First-principles data

[DFT-PBEsol] Pb2S3 (space group C2/c): density = 6.920 g/cm³, mean distance to the nearest neighbour = 2.500 Å, lattice constant a = 9.235 Å, lattice constant b = 6.721 Å, lattice constant c = 8.361 Å, β of the conventional cell = 109.2 °
[DFT-r2SCAN] Zn3La2Ge6 (space group Cmcm): volume = 20.4 Å³ per atom [experimental value: volume 20.20 Å³/atom (293 K, diffraction)]
[r2SCAN and HSE06] In2Cu2O5 (space group Pna21): elastic constant (C44) = 54.8 GPa, elastic constant (C55) = 77.5 GPa, elastic constant (C66) = 32.2 GPa
[r2SCAN+rVV10] amorphous Al43.2Mg2.8O27N27 (remark: a learned potential made the glass; this method failed its lab check; its conductivities tend to be low): Allen-Feldman thermal conductivity at 300 K = 1.51 W/(m K), thermal diffusivity at 300 K = 0.645 mm²/s
[r2SCAN+U shifted to the HSE06 gap] FeKF3 (space group Cmmm): refractive index at long wavelengths = 1.50, electronic permittivity = 2.26, refractive index at 589 nm = 1.51, birefringence at long wavelengths = 0.012, birefringence at 589 nm = 0.012, Abbe number = 67
[DFT-r2SCAN] AlZnCu2Pt2Ti2 (space group P-4m2): states at the Fermi level per eV per atom of its element (Ti 3d) = 1.68, states at the Fermi level per eV per atom of its element (Pt 5d) = 0.22, states at the Fermi level per eV per atom of its element (Cu 3d) = 0.28, states at the Fermi level per eV per atom of its element (Zn 3d) = 0.009, states at the Fermi level per eV per atom of its element (Al 3p) = 0.36
[DFT-r2SCAN] Y2Ti2O7 (space group C2/m): hole Frohlich coupling = 4.09, hole polaron binding = 314 meV, mean longitudinal polar phonon = 72 meV
[DFT-HSE06] In2Cu2Te3S (space group C2), Cu-site vacancy (V_{Cu}): transition level above valence band (0/-1) = 0.03 eV, transition level below conduction band (0/-1) = 0.96 eV